DFT results

Na2MnTiS4 [P2/m] by r²SCAN → cell volume per atom 18.8 Å³ per atom
C13H16N2O6 [P-1] by r2SCAN+rVV10 → 2p-projected electron count per N site in the occupied bands 3.1, centre of gravity of the occupied N 2p states with respect to the top of the valence band -3.61 eV
CaAuAl [Pnma] by r²SCAN → elastic constant C44 54.8 GPa, elastic constant C55 24.3 GPa, elastic constant C66 27.3 GPa
rhombohedral YOCl, at a temperature of 300 K by r2SCAN+rVV10 → lattice contribution to the thermal conductivity parallel to a 19 W/m·K, phonon thermal conductivity along b 19 W/m·K, LTC along the c-axis 1.7 W/m·K
Hf2Ni3Al9 [C2/c] by r²SCAN → E_f -0.50 eV per atom
Tl3Ac2SbTe6 [C2/m] by r2SCAN+rVV10 → E_above_hull 49 meV per atom, cohesive energy E_c 3.66 eV per atom, crystallographic density D_x 7.18 g/cm³, ΔE_f with SOC -0.904 eV per atom
Bi6ZnP2O14F2 [C2/c] by r²SCAN → EFG tensor eigenvalue V_zz for F 16.2 ×10²¹ V/m², η of the EFG at F 0.06
HfZrCo2 [P4/mmm] by r²SCAN → resistivity–mean free path product along the worst axis 13.8 ×10⁻¹⁶ Ω m², spin polarization of the current 51 %
KTaO3 [R-3] by r²SCAN → cell volume per atom 15.3 Å³ per atom [experimental value: KTaO3 (Pm-3m): volume 12.69 Å³/atom (298 K, diffraction)]
Sc2Pt2Sn [C2/c] by r²SCAN → average imaginary part of the interband relative permittivity (800–2500 nm) 37
PtIn6Si2O9 [Fm-3m], at 600 K by r²SCAN → third-order force as a percentage of the second-order force for classical thermal displacements 19, percentage contribution of four-phonon processes to the scattering of heat-carrying phonons 21, percentage contribution of tunneling to thermal conductivity 32
Zr2CuSb3 [P-4m2] by HSE06 → theoretical E_g 0.00 eV
KGeBr3 [Pnma] by HSE06 → cell volume per atom 32.0 Å³ per atom
In0.8125Al0.1875P/Cd0.4375Mg0.5625Se heterostructure, strained to ZnSe0.375Te0.625 (110) by HSE06 + SOC → band offset VBM(In0.8125Al0.1875P) − VBM(Cd0.4375Mg0.5625Se) 0.840 eV, theoretical band gap E_g of In0.8125Al0.1875P 1.502 eV, theoretical band gap E_g of Cd0.4375Mg0.5625Se 2.468 eV
CaAu2Sn3 [C2/m] by r²SCAN → resistivity–mean free path product along the worst axis 27.0 ×10⁻¹⁶ Ω m²
hexagonal Na3Sb(0001) covered by trigonal Hf2N2S(0001) by r2SCAN+rVV10 → W_sep 0.445 J/m², shortest nearest-neighbor distance across the interface 2.45 Å, interface dipole 1.39 eV
BaLaMgRuO6 [I-4] by r²SCAN → Weiss temperature θ_W -169 K
YCu2O4 [C2/c] by r2SCAN+U → cell volume per atom 10.9 Å³ per atom
C14H24Ag2F4O4S4 [P-1] by r2SCAN+rVV10 → elastic constant C11 21.6 GPa, elastic constant C12 10.1 GPa, elastic constant C13 12.0 GPa, elastic constant C22 28.8 GPa, elastic constant C23 12.9 GPa, elastic constant C33 32.0 GPa
YPdPt2Si2 [P-3m1] by r²SCAN → E_f -1.03 eV per atom
hexagonal Si3N4(0001) covered by fcc Co(111) by r2SCAN+rVV10 → shortest nearest-neighbor distance across the interface 1.93 Å, interface dipole -0.22 eV
Sr7ZrN6 [Pbcn] by r²SCAN → 4d-projected electron count per Zr site in the occupied bands 2.8, centre of gravity of the occupied Zr 4d states with respect to the top of the valence band -2.31 eV, 2p-projected electron count per N site in the occupied bands 4.7, centre of gravity of the occupied N 2p states with respect to the top of the valence band -0.81 eV
Cd2Mg6S5Te3 [P3m1], ε_biax = +1% in the (0001) plane, all other strains zero by TASK → directional harmonic mean hole mass ⟨1/m_h*⟩⁻¹ 0.425 m_e
anti-bixbyite Mg3N2, hole self-trapping by r²SCAN → trapping energy 0.13 eV, level energy relative to the VBM (E − E_VBM) 0.63 eV, energy cost of the lattice distortion 0.50 eV
Sc4In [I4/mmm] by r²SCAN → AFM ordering temperature (T_N) 235 K, mean-field transition temperature T_MF 584 K, Weiss temperature θ_W 498 K
pyrochlore Eu2Sn2O7, at a temperature of 300 K by r²SCAN → lattice thermal conductivity κ_L 7.8 W/m·K, monoisotopic lattice thermal conductivity 7.8 W/m·K, phonon thermal conductivity κ_ph in grains of size 100 nm 3.9 W/m·K, lattice thermal diffusivity (D_lat) 3.1 mm²/s, isochoric heat capacity Cv 2.49 MJ/(m³ K), mode-heat-capacity-weighted average anharmonic linewidth as a percentage of frequency 2.0
SrWMnP2 [I-4m2] by r2SCAN + SOC → magnetic anisotropy constant K 2.82 MJ/m³, MAE 1.7 meV per magnetic atom, μ₀H_K 19 T, magnetic hardness parameter κ 5.06, theoretical maximum energy product 28 kJ/m³, spin magnetisation 0.37 T
Ge2SiS4 [P21/c], n-type carriers by r2SCAN + SOC → S at carrier concentration 1e+18 cm⁻³ and T = 300 K -625 μV/K, S at carrier concentration 1e+19 cm⁻³ and T = 300 K -428 μV/K, S at carrier concentration 1e+20 cm⁻³ and T = 300 K -236 μV/K, S at carrier concentration 1e+21 cm⁻³ and T = 300 K -77 μV/K
Immm V3B4(001) on R-3m NiCl2(0001) by r2SCAN+rVV10 with HSE06 band edges (remark: this method failed a lab check: a barrier's change between two metals on one substrate) → Φ_Bn 1.18 eV, Φ_Bp 3.05 eV
W2NiB2 [Immm] by r²SCAN → TCR at room temperature 0.41 % per K, ρ(77 K) 2.7 μΩ cm, lowest 8 nm nanowire resistivity among the three axes at room temperature 42 μΩ cm, electronic mean free path λ at room temperature weighted by contribution to the current 8.3 nm, transport relaxation time τ_tr (Drude model, 300 K) 17 fs, Wiedemann–Franz estimate of κ_e at room temperature 31 W/m·K
AuCl [I41/amd], O dopant on a Cl site by DD-RSH-CAM → acceptor ionization energy (0/−) 1.82 eV, acceptor level (0/−) below E_c 1.21 eV
YFeRuGe2 [I-4m2] by r2SCAN + SOC → m_L(Fe) with the spin axis along [1 0 −0.01] 0.071 μB